[r²SCAN+rVV10] antimonselite (antimony(III) selenide): atomic volume = 27.8 Å³/atom; vs lab value: volume = 26.92 Å³/atom (diffraction)
[r²SCAN+U] CeTa3O9 in C2/m, No. 12: atomic volume = 12.0 Å³/atom; vs lab value: volume = 12.00 Å³/atom (diffraction)
[PET-OMat-S (machine-learned potential)] CoAl3 in P6_3/mmc, No. 194: atomic volume = 14.1 Å³/atom
[r²SCAN+U] CuNiCoO4 in C2/m, No. 12: atomic volume = 9.6 Å³/atom